* AuSn3 (Pm-3m): DFT-PBE ν_VRH 0.446
* rubidium copper trifluoride (C2/c): DFT-r2SCAN calculated E_g (direct) 1.74 eV
* Li2MgS2 (lithium magnesium sulfide) (P-3m1): DFT-HSE06 calculated E_gap 4.37 eV
* crystalline silicon at −1% lattice strain with one Si atom knocked off its site: PBEsol Born-Oppenheimer dynamics E_d 8.58 eV
* ordered HgTe0.75S0.25 (P-43m): DFT (LDA) formation enthalpy -0.17 eV/atom
* Sr2CrCl6 (strontium chromium chloride) (C2/m): r2SCAN+rVV10 largest atomic magnetic moment 3.40 Bohr magnetons, magnetic polarization J 0.00 T, E(lowest non-FM order) − E(FM) -4 meV per magnetic atom
* ordered CdSe0.875Te0.125 (P1): DFT-PBEsol calculated largest eigenvalue gap in the neighborhood of the Fermi level 0.280 eV, calculated HOMO-LUMO gap 0.280 eV
* Fe4NiP (Cmcm): DFT-r2SCAN largest atomic magnetic moment 2.91 Bohr magnetons, magnetic polarization J 1.78 T, magnitude of the spin polarisation P at the Fermi energy 42 %, E(lowest non-FM order) − E(FM) 13 meV per magnetic atom
* ScO(OH)·H2O (P21): r2SCAN+D4 density 2.34 g/cc, energy relative to the most stable decomposition products 30 meV per atom; vs observed: Sc(OH)3 (Im-3): density 2.65 g/cm³
* BaMnSbF (P4/nmm): r2SCAN+rVV10 density 5.72 g/cc, energy relative to the most stable decomposition products -54 meV per atom, cohesive energy (E_coh) 4.44 eV/atom
* ordered Mg0.5Zn0.5O (R-3m), (11-20) surface plane, film thickness 5.9 Å: HSE06@PBE calculated minimum direct band gap 2.846 eV; vs observed: Mg0.5Zn0.5O (alloy, P63mc): band gap 4.5 eV (film)
* LaNi2P2 (I4/mmm): PET-OMat-S (machine-learned potential) formation enthalpy -1.01 eV/atom
* Al2 Cu1 I1 Se3 (Cm): DFT-PBEsol magnetization M 0.00 Bohr magnetons per atom
* Pb3Mn5V2O16 (lead manganese vanadium oxide) (P-3m1): r2SCAN+U density 6.43 g/cc, energy relative to the most stable decomposition products -8 meV per atom
* zinc-blende BP (F-43m), neutral B-on-P antisite, 54-atom cell: PBEsol+D3(BJ) net μ_spin per cell 0.000 Bohr magnetons, largest on-site spin moment 0.000 Bohr magnetons
* antimony oxysulfide (Pmmn): r2SCAN+D4 magnetization M 0.00 Bohr magnetons per atom